DFT results

According to r2SCAN+rVV10, BeMgTe$_2$ [#31] (temperature: 600 K) has an a-axis phonon thermal conductivity κ$_{ph}$ of 6.7 W/mK, a lattice thermal conductivity along [010] of 5.2 W/mK and a lattice thermal conductivity κ$_l$ in the c direction of 5.5 W/mK. According to r2SCAN+rVV10, W(110) on CaO(001) (rock salt structure) (remark: this method failed a lab check: a work of adhesion's change between two substrates) has a work of interfacial separation per unit area of 1.12 J/m2, a metal–substrate work of adhesion W$_a$ (not exceeding 2σ_metal) of 1.12 J/m2 and a contact angle (CA) of 136 degrees. At the HSE06 level, CuIrCa$_2$N$_2$ [#47] shows a density of states within about 0.2 eV of the Fermi energy of 0.104 states/eV per atom, a shear modulus (VRH average) of 56.85 GPa, a Hill Young's modulus E$_H$ of 145.8 GPa, a VRH Poisson's ratio of 0.282, a longitudinal acoustic velocity (polycrystalline average) of 5.480 km s⁻¹ and a transverse acoustic velocity v$_T$ in polycrystalline form of 3.018 km s⁻¹. At the r2SCAN+rVV10 level, C$_8$H$_{16}$N$_6$O$_6$S$_2$ [#2] shows a conduction-band density-of-states effective mass of 7.5 mₑ, a conduction band effective density of states N$_c$ at 300 K of 5.2e+20 per cm³, a splitting between the lowest and second-lowest conduction bands of 0.54 eV, a m$_h$* of 13 mₑ, a DOS effective mass m*$_{DOS}$ (holes) of 11 mₑ and an effective density of states at the valence band edge at 300 K of 9.6e+20 per cm³. At the r2SCAN+rVV10 level, C$_2$H$_6$O$_2$S [#63] shows a Pugh's ratio B/G of 1.52, a longitudinal wave speed c$_L$ of 4.08 km s⁻¹, a shear sound velocity of 2.41 km s⁻¹, an average speed of sound of 2.68 km s⁻¹, a Debye temperature of 384 K and a minimum lattice thermal conductivity of 1.2 W/mK. At the phonons alone in r2SCAN, at 300 K level, LiCo3Ni4Si14 [Immm] (spin-orbit: if heavy) shows a phonon-limited electrical resistivity at 300 K (r2SCAN, including any spin-orbit correction) of 7.44 μΩ-cm and an electronic mean free path ℓ at T = 300 K of 32.3 nm. According to r2SCAN with HSE06 band edges, a Cl-on-O substitution in Ba$_2$YC$_2$O$_6$F$_3$ [#60] (Wyckoff 8d, x = 0.09, y = 0.48, z = 0.89) (remark: further charges may be stable) has a (-/+) transition level above the valence band of 3.99 eV and a (-/+) transition level below the conduction band of 3.37 eV. According to GGA-PBEsol, InZr$_7$ [#225] has a cell volume per atom of 22.0 Å³ per atom. According to r2SCAN+rVV10, RhTaO4 [I41md] has a cell volume per atom of 11.1 Å³ per atom. According to HSE06, interstitial Cr in monoclinic ZrO2 [P21/c] (remark: further charges may be stable) has a zero-phonon line (ZPL) for electron capture at q = +3 of 3.05 eV, a reorganization energy for electron capture by the q = +3 defect of 1.51 eV, a ⟨ħω⟩ (e⁻ capture, initial q = +3) of 56 meV, a lower-bound Huang-Rhys factor for capture of an electron by the defect with charge +3 of 26.9, a classical barrier for nonradiative electron capture in the +3 charge state of 0.39 eV and a luminescence band maximum for radiative capture of an electron by the defect with charge +3 of 1.54 eV. At the r2SCAN+rVV10 level, spinel MgV2O4 [Fd-3m] (remark: not the ground state) shows a density of states within about 0.4 eV of the Fermi energy of 0.510 states/eV per atom, a spin polarization near the Fermi level of 99.39 % and a largest atomic spin magnetic moment of 1.641 μ_B. Measurements on it find an ordered moment of 0.47 μB (for V, the component along c, at a low temperature, by neutron diffraction, on a single crystal). According to vdW-DF2, IrF$_2$I$_2$ [#65] has a density of states within about 0.4 eV of the Fermi energy of 0.296 states/eV per atom.